DFT results

monoclinic B5 Nd1 Ni1 O10 [P2₁/c]; r2SCAN+U; 2p-projected electron count per O site in the occupied bands 4.9; occupied O 2p band centre relative to the VBM -3.17 eV
cubic Cd7 Mg1 Te8 [F4̄3m], Cd_Te, on the 16e position, fractional coordinates 0.62, 0.62, 0.62; r2SCAN+rVV10 with HSE06 band edges; unpaired-spin count for q = +2 0.00; unpaired-spin count for q = +1 1; unpaired-spin count for q = 0 0.00; unpaired-spin count for q = -1 1
2H-cuprous aluminate [P6₃/mmc], biaxially strained by -2.4% in the (112̄0) plane; r2SCAN; length of lattice vector a 2.804 Å; lattice parameter c 11.02 Å; volumetric mass density 5.318 g/cm³; mean nearest-neighbor separation 1.828 Å; shortest O nearest-neighbour distance 1.818 Å; longest O bond length in the first coordination shell 1.898 Å; vs measured: unstrained CuAlO2 (delafossite, 2H, P63/mmc): a = 2.863, c = 11.314 Å; unstrained CuAlO2 (rhombohedral, R-3m): density = 5.104 g/cm³ (X-ray)
lonsdaleite silicon; PET-MAD-S 1.6 (machine-learned potential) (remark: without LO-TO splitting); ω_max(Γ) 510 1/cm; vs measured: highest zone-centre phonon = 516 cm⁻¹ (4-layer polytype, powder, Raman at room temperature)